DFT results

crystal, symmetry, system, functional, remark, result, expt.
CdAs2, I4122, -, r2SCAN+rVV10, -, bulk modulus B 48 GPa, -
BeHgS2, "I-42d, no. 122", "Li_Be center, under the most favorable growth conditions for the defect", r2SCAN with HSE06 band edges, further charges may be stable, formation energy with the Fermi level at midgap 0.24 eV, -
AlB8, "P-1, no. 2", nonmagnetic calculation, DFT-r2SCAN, -, theoretical bandgap 0.00 eV, -
Sr2PbO4-type SnCd2O4, -, -, HSEsol, -, atomic volume 12.3 Å^3/atom, volume = 12.51 Å³/atom (diffraction)
CdCu2 Laves phase, "P63/mmc, no. 194", -, DFT-r2SCAN, -, Cu-3d N(EF) per eV per Cu atom 0.097; Cd-4d N(EF) per eV per Cd atom 0.007, -
BaSe2, C2/c, N on Se's site, r2SCAN+rVV10 with HSE06 band edges, -, zero-phonon line (ZPL) for hole capture at q = -1 1.14 eV; Franck–Condon shift for hole capture at charge -1 0.50 eV; average phonon energy ⟨ħω⟩ for hole trapping at a defect of charge -1 24 meV; lower bound on the Huang–Rhys factor S for hole capture in charge state -1 20.9; classical hole capture barrier (q = -1) 0.21 eV; emission maximum assuming radiative hole capture by a center of charge -1 0.65 eV, -
GaInNSb, "P21/m, no. 11", -, DFT-PBEsol, -, atomic volume 18.9 Å^3/atom, -
AuPSe, "Pca21, no. 29", -, r2SCAN+rVV10, -, elastic stiffness C44 46.7 GPa; elastic stiffness C55 10.2 GPa; elastic stiffness C66 6.5 GPa, -